We ran r2SCAN+rVV10 on Y₃As₂Te (P3̄m1) and found that its formation energy is -1.81 eV per atom.
When V₈H₃ (I4̄m2) is calculated with r²SCAN, the formation energy is -0.13 eV per atom.
We ran r²SCAN on ZrPtAl (P-62c) and found that its formation energy is -1.14 eV per atom.
When Cs₂MgSn₄ (F4̄3m) is calculated with r²SCAN, the formation energy is -0.25 eV per atom.
We ran r²SCAN on sodium tribromide (R3̄m) and found that its formation energy is -0.88 eV per atom.
We ran r2SCAN+D4 on Cu₂ZrCl₆ (R3̄) and found that its formation energy is -1.46 eV per atom.
We ran r²SCAN on PrMg₂PdSn (I4/mmm) and found that its formation energy is -0.70 eV per atom.
We ran r2SCAN+rVV10 on TlNbOF4 (Pbcm) and found that its formation energy is -2.97 eV per atom.
We ran r2SCAN+rVV10 on Li₅Tl₃Br₁₂ (P1̄) and found that its formation energy is -1.18 eV per atom.
We ran r²SCAN on Sc₄Pt₃Si₂ (P6̄2m) and found that its formation energy is -1.13 eV per atom.
When Th₂AsN₂ (P3̄m1) is calculated with r²SCAN, the formation energy is -1.69 eV per atom.
When RbAgTe (P2₁3) is calculated with vdW-DF-cx, the formation energy is -0.56 eV per atom.
When LuIn₃ (Pm3̄m) is calculated with r2SCAN+rVV10 (remark: doubtful: it includes the strain energy of another functional's geometry), the formation energy is -0.45 eV per atom.
We ran r2SCAN+rVV10 on LiIrF₄ (P2₁/c) and found that its formation energy is -2.09 eV per atom.
When rubidium tetrafluoroborate (F4̄3m) is calculated with GGA-PBE, the formation energy is -3.00 eV per atom. In the lab, RbBF4 (Pnma) shows a formation enthalpy of -1880 kJ/mol (298.15 K, National Bureau of Standards critical evaluation of thermochemical measurements).
When LiScTe2 (I41/amd) is calculated with r²SCAN, the formation energy is -1.34 eV per atom.
We ran r²SCAN on magnesium indium sulfide (I4̄) and found that its formation energy is -1.01 eV per atom.
We ran WC on ilmenite-type ZnTiO3 (R-3) (remark: doubtful: it includes the strain energy of another functional's geometry) and found that its formation energy is -2.55 eV per atom. As measured, it has a formation enthalpy of -309.1 kcal/mol (298 K).
We ran GGA-PBE on Sc₃FeAl₃Si₂ (P6̄2m) and found that its formation energy is -0.67 eV per atom.
When Li4Mg5O7 (P-3m1) is calculated with r²SCAN, the formation energy is -2.58 eV per atom.
We ran r2SCAN+rVV10 on RaIBr (Pnma) and found that its formation energy is -2.33 eV per atom.
When Cs4Pd7H4 (P-3m1) is calculated with r²SCAN, the formation energy is -0.20 eV per atom.
When EuBe2As2 (P-3m1) is calculated with r2SCAN+rVV10, the formation energy is -0.77 eV per atom.
When L21 ScPd₂In is calculated with r²SCAN, the formation energy is -0.88 eV per atom.